Ti (R-3m) | EAM (force field) | volume per atom: 17.9 Å³/atom; vs experiment: Ti (P63/mmc): volume 17.66 Å³/atom (diffraction)
GaHf<sub>2</sub>O<sub>4</sub> (gallium hafnium oxide) (Pmn2<sub>1</sub>) | r²SCAN | volume per atom: 13.5 Å³/atom
Ag<sub>2</sub>RbPSe<sub>3</sub>S (Cm) | r²SCAN+rVV10 | volume per atom: 25.0 Å³/atom
BaSr<sub>3</sub>Mg<sub>8</sub> intermetallic (R3m) | r²SCAN | volume per atom: 32.1 Å³/atom
Ba<sub>2</sub>PbZr<sub>3</sub>O<sub>9</sub> (barium lead zirconium oxide) (C2), +3.6% isotropic strain within the (100) plane | PET-OMat-S+D3(BJ) (machine-learned potential) | volume per atom: 15.6 Å³/atom
Cd<sub>5</sub>Se<sub>4</sub>Te (R3m) | PBEsol | volume per atom: 29.4 Å³/atom
Zn<sub>2</sub>CoSn intermetallic (P6<sub>3</sub>/mmc) | r²SCAN | volume per atom: 15.6 Å³/atom
CaLiBi intermetallic (P4/nmm) | WC | volume per atom: 26.1 Å³/atom
ScAgC (scandium silver carbide) (P4/mmm) | r²SCAN | volume per atom: 14.7 Å³/atom
ZrTaBSn (P3m1) | PBEsol | volume per atom: 17.2 Å³/atom
BaAg2Ge2 (I4/mmm) | PBEsol | volume per atom: 22.1 Å³/atom; vs experiment: volume 22.42 Å³/atom (diffraction)
Sc<sub>10</sub>Sn<sub>3</sub>Sb<sub>3</sub> (scandium tin antimonide) (P-62m) | r²SCAN | volume per atom: 23.1 Å³/atom
K<sub>2</sub>Pd<sub>2</sub>Ge (potassium palladium germanide) (Immm) | r²SCAN | volume per atom: 25.0 Å³/atom
K2LiScBr6 (Fm-3m) | r²SCAN+rVV10 | volume per atom: 29.4 Å³/atom
PbCsBrCl<sub>2</sub> (P4/mbm) | r²SCAN+rVV10 | volume per atom: 35.8 Å³/atom
FrKF<sub>2</sub> (francium potassium fluoride) (R-3m) | r²SCAN+D3(BJ) | volume per atom: 23.3 Å³/atom
LiSeSbS (Pm) | r²SCAN | volume per atom: 23.4 Å³/atom
Y<sub>2</sub>FeNiGe<sub>4</sub> (yttrium iron nickel germanide) (Amm2) | r²SCAN | volume per atom: 17.7 Å³/atom
Bi<sub>2</sub>Ge<sub>3</sub>Se<sub>6</sub> (R3m) | r²SCAN+rVV10 | volume per atom: 25.7 Å³/atom
PbTi<sub>2</sub>SnO<sub>6</sub> (lead titanium tin oxide) (Amm2) | r²SCAN+U | volume per atom: 13.5 Å³/atom
TiGeO<sub>4</sub> (I-4m2), -1.2% isotropic strain within the (110) plane | PBEsol | volume per atom: 10.9 Å³/atom
Ba<sub>4</sub>SeTe<sub>3</sub> (Cmmm), -0.8% isotropic strain within the (001) plane | PBEsol | volume per atom: 39.7 Å³/atom
Zn<sub>2</sub>LaGeC (Cmcm) | PET-MAD-S 1.6 (machine-learned potential) | volume per atom: 17.3 Å³/atom
RbK2CuF6 (P21/c) | r²SCAN | volume per atom: 16.9 Å³/atom
Ba2ScPd7P3 (I-4m2) | r²SCAN | volume per atom: 18.9 Å³/atom
B2 GaCo (Pm-3m) | LDA | volume per atom: 11.1 Å³/atom; vs experiment: volume 11.98 Å³/atom (diffraction)
TaRh<sub>2</sub>Zn intermetallic (P4/mmm) | r²SCAN+SOC | volume per atom: 14.6 Å³/atom
Nb<sub>8</sub>Sn<sub>3</sub>AuC<sub>4</sub> (niobium tin gold carbide) (Imm2), at 3 GPa | r²SCAN+SOC | volume per atom: 15.4 Å³/atom
Ba<sub>2</sub>GeSbSe<sub>5</sub> (Cmc2<sub>1</sub>) | r²SCAN+rVV10 | volume per atom: 29.5 Å³/atom
A15 AlV<sub>3</sub>, +1.5% isotropic strain within the (001) plane | SevenNet-l3i5 (machine-learned potential) | volume per atom: 13.9 Å³/atom
MgRu<sub>2</sub>Sn<sub>2</sub> intermetallic (P4/mbm) | r²SCAN | volume per atom: 17.8 Å³/atom
In3GaP2Sb2 (C2) | PBEsol | volume per atom: 28.1 Å³/atom